DFT results

At the BLYP level, TlFeCl6 [R-3] (spins 120° spiral) shows a net moment of 0.00 μB per atom. At the r2SCAN+rVV10 level, Ba2Sr2BiSbTe [P212121] shows a net moment of 0.00 μB per atom. At the r2SCAN+U level, tetragonal Tl2NiCrF6 [#139] shows a net moment of 0.00 μB per atom. According to DFT (r2SCAN), monoclinic HfAs2O7 [#4] has a net moment of 0.00 μB per atom. According to DFT (r2SCAN), tetragonal K2NiO2 [#139] has a net moment of 0.00 μB per atom. According to DFT (r2SCAN), tetragonal TiIr5Si [#123] has a net moment of 0.00 μB per atom. According to DFT (r2SCAN), Ta4Fe2N [Fd-3m] has a net moment of 0.65 μB per atom. According to r2SCAN+rVV10, hexagonal Mo3CoP4 [#194] has a net moment of 0.00 μB per atom. At the DFT (r2SCAN) level, triclinic BaCl2F7 [#1] shows a net moment of 0.00 μB per atom. At the DFT (r2SCAN) level, orthorhombic CoPd3 [#44] shows a net moment of 0.76 μB per atom. In the lab, CoPd3 (alloy, Fm-3m) shows a saturation moment per atom of 0.85 μB (magnetic induction). According to DFT (r2SCAN), trigonal CsHg(SO4)2 [#147] has a net moment of 0.08 μB per atom. According to r2SCAN+rVV10, monoclinic TaNb2Te5 [#12] has a net moment of 0.00 μB per atom. At the r2SCAN+U level, triclinic SrEuNbVO6 [#1] shows a net moment of 0.00 μB per atom. According to WC, Co2Si [Fm-3m] has a net moment of 0.11 μB per atom. At the r2SCAN+U level, Mg2FeTaO6 [P21/m] shows a net moment of 0.00 μB per atom. According to DFT (r2SCAN), KFeCrS3 [P21/m] has a net moment of 0.17 μB per atom. According to r2SCAN+rVV10, monoclinic MnGeS3 [#5] has a net moment of 0.00 μB per atom. At the r2SCAN+rVV10 level, orthorhombic Ba2AlZrS5 [#36] shows a net moment of 0.04 μB per atom. At the DFT (r2SCAN) level, NbO(PO4) [P-1] shows a net moment of 0.00 μB per atom. According to AM05, hexagonal Ni3In (+3% biaxial strain in the (11-20) plane) has a net moment of 0.12 μB per atom. According to r2SCAN+rVV10, monoclinic Rb5P4 [#12] has a net moment of 0.00 μB per atom. According to DFT (r2SCAN), Ga2Si [C2] has a net moment of 0.00 μB per atom. At the r2SCAN+rVV10 level, hexagonal Hf6CoBi2 [#189] shows a net moment of 0.00 μB per atom. According to hybrid DFT (HSE06), monoclinic CeWO4Cl [#7] (remark: in its own antiferromagnetic order) has a net moment of 0.00 μB per atom.